Simulation summary

With r2SCAN, we obtain for LiMnC [Pbcm] a largest atomic moment of 2.50 μB, a magnetisation of 0.00 T, a size of the spin polarisation at Fermi level of 0.00 % and a lead of parallel spins over the best other order of -56 meV per magnetic atom.
Calculations on MnPdGe2 [Pmn2_1] with r2SCAN yield a largest atomic moment of 3.25 μB, a magnetisation of 0.54 T, a size of the spin polarisation at Fermi level of 21 % and a lead of parallel spins over the best other order of 52 meV per magnetic atom.
With r²SCAN+U, we obtain for HoCrTeO6 [P-31c] (remark: 4f moments left out) a largest atomic moment of 2.42 μB, a magnetisation of 0.00 T and a lead of parallel spins over the best other order of -6 meV per magnetic atom.
Calculations on MgTi2O4 [R3m] with r2SCAN yield a largest atomic moment of 0.63 μB, a magnetisation of 0.00 T, a size of the spin polarisation at Fermi level of 0.00 % and a lead of parallel spins over the best other order of -11 meV per magnetic atom.
With HSE06+D3, we obtain for HgWI6 [P-1] (remark: the magnetic order is undecided) a largest atomic moment of 0.94 μB and a magnetisation of 0.00 T.
Calculations on LaFe2Ge2 [I4/mmm] with r2SCAN yield a largest atomic moment of 2.86 μB, a magnetisation of 0.69 T, a size of the spin polarisation at Fermi level of 41 % and a lead of parallel spins over the best other order of 12 meV per magnetic atom.
Calculations on Fe2CoAl [F-43m] with r2SCAN yield a largest atomic moment of 2.77 μB, a magnetisation of 1.54 T, a size of the spin polarisation at Fermi level of 56 % and a lead of parallel spins over the best other order of 102 meV per magnetic atom.
Calculations on Ni2AlZr2N5 [I4/mmm] with r2SCAN yield a largest atomic moment of 1.30 μB, a magnetisation of 0.00 T, a size of the spin polarisation at Fermi level of 0.00 % and a lead of parallel spins over the best other order of -120 meV per magnetic atom.
Calculations on Fe12GaSi3 [R-3m] with r2SCAN yield a largest atomic moment of 2.66 μB, a magnetisation of 1.755 T, a size of the spin polarisation at Fermi level of 45 % and a lead of parallel spins over the best other order of 60 meV per magnetic atom.
With r²SCANh, we obtain for CaVSi2O6 [C2/c] a largest atomic moment of 2.22 μB, a magnetisation of 0.00 T and a lead of parallel spins over the best other order of -77 meV per magnetic atom.
As measured, Cu2O(SO4) (monoclinic dolerophanite, C2/m) has an ordered moment of 0.86 μB (for Cu, 1.5 K, neutron powder diffraction). As measured, CuS0.5O2.5 (alloy, C2/m) has a saturation moment per atom of 0.0575 μB (along b, 1.5 K, neutron diffraction). With r²SCAN+U, we obtain for copper oxysulfate [C2/c] a largest atomic moment of 0.70 μB, a magnetisation of 0.00 T and a lead of parallel spins over the best other order of -11.6 meV per magnetic atom.
Calculations on Sr2FeAuS4 [Pmc21] with r2SCAN yield a largest atomic moment of 3.39 μB and a magnetisation of 0.00 T.